When Ge2SiF8 (#12) is calculated with r2SCAN+rVV10, the EFG V_zz (Ge) is -17.9 ×10²¹ V/m², the Ge quadrupolar asymmetry parameter η_Q is 0.12, the Ge quadrupolar coupling constant C_Q (absolute value) is 84.7 MHz, the highest zero-field quadrupole resonance frequency of the Ge nuclei is 14.1 MHz, the EFG V_zz (Si) is -1.01 ×10²¹ V/m² and the Si quadrupolar asymmetry parameter η_Q is 0.13.
We ran r²SCAN on ZnPt3O6 (#65) (at 600 K) and found that its 50% thermal conductivity accumulation frequency is 64 1/cm and its 90% thermal conductivity accumulation frequency is 239 1/cm.
We ran r²SCAN on Ni2AlSi (P63/mmc) and found that its bulk modulus B_0 is 182 GPa.
When RbAlBr6 (#1) is calculated with r2SCAN+rVV10, the Al quadrupolar coupling constant C_Q (absolute value) is 1.24 MHz and the highest zero-field quadrupole resonance frequency of the Al nuclei is 0.363 MHz.
We ran HSE on Cu2NiS4 (Imma) and found that its calculated bandgap energy is 0.00 eV.
We ran optB88-vdW on CaCu2Sb2O4Se2 (C2/m) and found that its density of states within about 0.4 eV of the Fermi energy is 0.370 states/eV per atom.
Experimentally, unstrained Si3N4 (P63/m) has a highest zone-centre phonon of 1047 cm⁻¹ (Raman). When beta-silicon nitride (+1.12% shear strain between [0001] and [11-20]) is calculated with GFN1-xTB (tight binding) (remark: without LO-TO splitting), the highest Γ-point phonon frequency is 849 1/cm.
When LaNiAl5 (#123) is calculated with r²SCAN, the unscreened intraband plasma energy is 5.03 eV, the lowest bare plasma energy over all polarisations is 3.54 eV, the lowest plasmon excitation energy is 14.91 eV, the percentage of solar radiation absorbed by an opaque slab is 41 %, the light transmittance τ_v of a 10 nm layer is 16 % and the hyperbolic window width is 0.00 eV.
When Mn2Ga3 (P4/m) is calculated with r²SCAN, the V/N is 14.5 Å³/atom.
When hole carriers in silica (#72) is calculated with HSE06+SOC, the largest ratio of power factor to scattering time at room temperature is 20 ×10¹⁰ W/(m K² s), the largest ratio of power factor to scattering time at 600 K is 27 ×10¹⁰ W/(m K² s) and the largest ratio of power factor to scattering time at 900 K is 28 ×10¹⁰ W/(m K² s).
As measured, CuGaTe2 (I-42d) has a band gap of 1.2 eV. When chalcopyrite copper gallium telluride is calculated with B1WC, the calculated smallest direct gap is 1.238 eV.
When Mg3Rh3In (#166) is calculated with r²SCAN, the calculated bandgap energy is 0.00 eV.
We ran r²SCAN on MoNi7 (#225) (-4.5% biaxial strain in the (001) plane) and found that its net spin moment is 0.27 μ_B/atom.
We ran HSE on BaCo2Si2O7 (#15) and found that its highest Co on-site moment magnitude within atom-centered spheres is 2.57 Bohr magnetons.
Experiment gives MnS2 (Pa-3) a bulk modulus of 76 GPa (hauerite, static compression). When hauerite (manganese disulfide) is calculated with AM05, the bulk modulus B_0 is 162 GPa.
In the lab, FePd3 (Cu3Au type, Pm-3m) shows a saturation moment per atom of 1.06 μB (300 K). We ran r²SCAN on FePd3 (#59) and found that its net spin moment is 1.06 μ_B/atom.
When FeCo7 (#69) is calculated with r²SCAN, the 400–700 nm absorption cross section per volume of a sphere in water in the small-particle limit is 15 μm²/μm³ and the 700–1350 nm absorption cross section per volume of a sphere in water in the small-particle limit is 4.3 μm²/μm³.
We ran r²SCAN on mercury pyroantimonate pyrochlore (at 600 K) and found that its phonon thermal conductivity (κ_ph) is 3.2 W/mK, its isotopically pure lattice thermal conductivity is 3.2 W/mK, its phonon thermal conductivity for a grain size of 100 nm is 2.5 W/mK, its phonon thermal diffusivity D_ph is 1.1 mm²/s, its constant-volume volumetric heat capacity ρc_v is 3.02 MJ/(m³ K) and its heat-capacity-weighted anharmonic linewidth (% of frequency) is 3.5.
We ran revPBE0 on CsLiTeCl6 (#149) (at 6 GPa) and found that its calculated smallest direct gap is 3.813 eV.
We ran r2SCAN+U on AgMn2Cl6 (#162) and found that its PDOS(E_F) of silver 4d orbitals per eV per atom of Ag is 0.79, its PDOS(E_F) of manganese 3d orbitals per eV per atom of Mn is 0.46 and its PDOS(E_F) of chlorine 3p orbitals per eV per atom of Cl is 0.45.
We ran r²SCAN on Nb6InBi (#200) and found that its 400–700 nm absorption cross section per volume of a sphere in water in the small-particle limit is 11 μm²/μm³ and its 700–1350 nm absorption cross section per volume of a sphere in water in the small-particle limit is 4.0 μm²/μm³.
When C12H16N6O10 (#2) is calculated with r2SCAN+rVV10, the electron effective mass is 4.20 mₑ.
When SrCaNiZn (#160) is calculated with r2SCAN+rVV10, the light transmittance τ_v of a 10 nm layer is 43 %, the hyperbolic window width is 0.00 eV and the mean interband ε″ (800–2500 nm) is 26.
We ran r2SCAN+rVV10 on CeBiOS2 (P4/nmm) and found that its closest Ce–O contact distance is 2.35 Å and its closest Bi–S contact distance is 2.55 Å.